Task: estimate the r2SCAN result for barium lanthanum niobium oxide (Ba2LaNbO6) [C2/m].
Answer: size of the La NMR quadrupolar coupling C_Q 26.7 MHz, max. NQR freq. (La) 5.47 MHz, principal component of the electric field gradient at the niobium site -0.81 ×10²¹ V/m², electric field gradient asymmetry η at the niobium nucleus 0.95, size of the Nb NMR quadrupolar coupling C_Q 6.24 MHz and max. NQR freq. (Nb) 0.959 MHz

Task: estimate the r2SCAN result for lithium ruthenium oxide (Li5Ru4O12) [P2/m].
Answer: ΔE_f -1.5 eV atom⁻¹

Task: estimate the r2SCAN+rVV10 result for rubidium copper zinc selenide (RbCuZnSe2) [Cmme].
Answer: hull distance 49 meV atom⁻¹, E_coh per atom 3.22 eV atom⁻¹ and ρ_calc 4.92 g/cc

Task: estimate the r2SCAN result for Sc4SnCBi [Cmcm].
Answer: size of the Bi NMR quadrupolar coupling C_Q 116 MHz and max. NQR freq. (Bi) 19.2 MHz

Task: estimate the r2SCAN result for the Hf-Co-Ni-Ga compound HfCoNiGa [F-43m].
Answer: volume dependence of the magnetic moment, ∂ln m/∂ln V 0.68 and bulk modulus under hydrostatic loading 170 GPa

Q: What does MACE-MPA-0+D3(BJ) (machine-learned potential) give for hafnium platinum oxide (HfPt2O6) [P-31m]?
A: The bulk modulus B_0 is 200 GPa.

Task: estimate the r2SCAN result for lanthanum iron antimonide (La12Fe6Sb) [Im-3].
Answer: density of states at the Fermi level with spin-orbit coupling 0.97 per eV per atom

Task: estimate the HSE06 result for a La substitutional on Zr adjacent to a Ga substitutional on Zr (La_Zr–Ga_Zr) in baddeleyite (zirconia) (remark: the host may rearrange around Ga_Zr–La_Zr(0)).
Answer: E_bind (Ga_Zr^0 + La_Zr^0 -> (Ga_Zr–La_Zr)^0, energy released on pairing) 1.98 eV

Task: estimate the r2SCAN result for the Sr-Y-Al compound SrYAl4 [F-43m].
Answer: mean Sr Bader volume 18.4 Å^3, mean Y Bader volume 18.3 Å^3 and mean Al Bader volume 23.3 Å^3

Task: estimate the HSE06 result for barium disulfide [I4/mcm].
Answer: theoretical direct band gap 2.70 eV and theoretical SOC-corrected band gap 2.37 eV
Measurements on BaS2 (C2/c) find a band gap of 2.72 eV (nanostructure, diffuse reflectance).

Q: What does PET-OMAD-S (machine-learned potential) give for AlB2-type niobium diboride [P6/mmm] (ε_biax = +1.6% in the (10-10) plane) (remark: without LO-TO splitting)?
A: The ω_max(Γ) is 774 cm^-1.

Q: What does r2SCAN give for the La-Rh-Sn compound LaRh3Sn2 [P6mm]?
A: The C_abs/V of a small sphere in water (400–700 nm) is 18 μm²/μm³ and the C_abs/V of a small sphere in water (700–1350 nm) is 4.7 μm²/μm³.

Q: What does r2SCAN shifted to the HSE06 gap give for CuPO3 [R-3]?
A: The photon energy at which the direct absorption coefficient reaches 1 μm⁻¹ is 3.91 eV, the theoretical offset of the absorption onset above the band gap is 0.32 eV, the photon energy at which the direct absorption coefficient reaches 10 μm⁻¹ is 4.39 eV, the direct absorption coefficient at 589 nm is 0.00 per μm and the η_max of an ideal 0.5 μm thick solar cell (direct transitions only) is 0.2 %.

Q: What does r2SCAN give for strontium indium germanide (Sr3In2Ge) [Cmcm]?
A: The volume per atom is 34 Å³ per atom.

Task: estimate the PBEsol result for Pt6Ge2S [P-62m].
Answer: lowest optical-branch frequency at the BZ center (negative for an imaginary mode) -110.3 cm^-1

Task: estimate the r2SCAN+SOC result for zirconium copper germanide (Zr2CuGe4) [Cmcm] (remark: The undoped crystal's own electrons and holes change the coefficient by 10 μV/K or more up to 10²¹ per cm³ at 300 K, up to 10²¹ at 600 K and up to 10²¹ at 900 K, and the second set's often at heavier doping and lower temperature too. Those values hang on the overlap, and on giving electrons and holes the same relaxation time).
Answer: n_i(300 K) 3.7e+21 per cm³, n_i(600 K) 3.7e+21 per cm³ and n_i(900 K) 3.8e+21 per cm³

Q: What does PET-MAD-S 1.6 (machine-learned potential) give for BaSr3SiGe3 [Pmm2]?
A: The lowest optical-branch frequency at the BZ center (negative for an imaginary mode) is 45.88 cm^-1.

Task: estimate the r2SCAN result for the Mg-Cu-Ga compound Mg2Cu5Ga4 [Fmmm].
Answer: copper 3d occupation number per atom 9.7, copper 3d band centre (filled states only, Fermi level at zero) -3.57 eV, gallium 4s occupation number per atom 1.3, gallium 4s band centre (filled states only, Fermi level at zero) -6.90 eV, gallium 4p occupation number per atom 2.8 and gallium 4p band centre (filled states only, Fermi level at zero) -3.57 eV

Task: estimate the r2SCAN+SOC result for electron carriers in defect chalcopyrite mercury indium selenide.
Answer: max. power factor/τ (T = 300 K) 1.3 ×10¹⁰ W/(m K² s), max. power factor/τ (T = 600 K) 3.7 ×10¹⁰ W/(m K² s) and max. power factor/τ (T = 900 K) 6.6 ×10¹⁰ W/(m K² s)

Q: What does r2SCAN give for titanium palladium germanide (Ti2PdGe2) [C2/m]?
A: The colour parameter L* is 76, the CIELAB a* is 1, the CIELAB b* is 4 and the chroma (C*_ab) is 4.

Q: What does BLYP give for In2SiBi2 [C2/m] (remark: doubtful: it includes the strain energy of another functional's geometry)?
A: The ΔE_f is 0.4 eV atom⁻¹.

Task: estimate the r2SCAN+rVV10 result for sodium cadmium iridium chloride (NaCdIrCl6) [P-31c].
Answer: mean Na Bader volume 9.4 Å^3, mean Cd Bader volume 16.1 Å^3, mean Ir Bader volume 14.8 Å^3 and mean Cl Bader volume 28.4 Å^3

Q: What does MACE-MPA-0 (machine-learned potential) give for the Gd-Ni-Al compound GdNi2Al5 [Immm]?
A: The volume per atom is 17 Å³ per atom.

Q: What does r2SCAN+rVV10 give for the K-Sn-Bi compound K5SnBi3 [P2_1/c]?
A: The centre of gravity of the occupied Bi 6s states with respect to the top of the valence band is -10.02 eV, the bismuth 6p occupation number per atom is 4.2 and the centre of gravity of the occupied Bi 6p states with respect to the top of the valence band is -1.10 eV.

Task: estimate the HISS result for K2HgGeSe4 [I-42m].
Answer: effective mass of electrons 0.43 m_0

Q: What does r2SCAN give for the Fe-Cu compound FeCu3 [P-6m2]?
A: The iron 3d occupation number per atom is 6.8, the iron 3d band centre (filled states only, Fermi level at zero) is -2.79 eV, the copper 3d occupation number per atom is 9.8 and the copper 3d band centre (filled states only, Fermi level at zero) is -3.04 eV.

Q: What does r2SCAN+rVV10 give for Fr2BePo2 [Ibam]?
A: The d_NN(Be–Po) is 2.62 Å and the d_NN(Fr–Po) is 3.86 Å.

Task: estimate the r2SCAN+SOC result for holes in cubic La2O3 [Ia-3].
Answer: Seebeck coefficient at 300 K and a carrier concentration of 1e+18 cm⁻³ 605 uV/K, Seebeck coefficient at 300 K and a carrier concentration of 1e+19 cm⁻³ 408 uV/K, Seebeck coefficient at 300 K and a carrier concentration of 1e+20 cm⁻³ 221 uV/K and Seebeck coefficient at 300 K and a carrier concentration of 1e+21 cm⁻³ 77 uV/K

Q: What does r2SCAN give for scandium oxide (Sc2O) [P4/nmm] (remark: without LO-TO splitting)?
A: The ω_max(Γ) is 407 cm^-1.

Task: estimate the DD-RSH-CAM result for a neutral missing O atom (v_O) (site 5 of 8) in hafnium titanium oxide (HfTi3O8) [Cm] (periodic cell with 36 atoms).
Answer: theoretical max. energy gap near E_F 3.194 eV and theoretical occupied-unoccupied gap 1.675 eV

Task: estimate the r2SCAN+rVV10 shifted to the HSE06 gap result for calcium lanthanum copper telluride (CaLaCuTe3) [Cmcm].
Answer: theoretical offset of the absorption onset above the band gap 0.57 eV, photon energy at which the direct absorption coefficient reaches 10 μm⁻¹ 2.76 eV, direct absorption coefficient at 589 nm 4.7 per μm and η_max of an ideal 0.5 μm thick solar cell (direct transitions only) 16.6 %

Task: estimate the r2SCAN result for HgMgSe2 [Pmc21] (+3.6% biaxial strain in the (001) plane) (remark: without LO-TO splitting).
Answer: ω_max(Γ) 262 cm^-1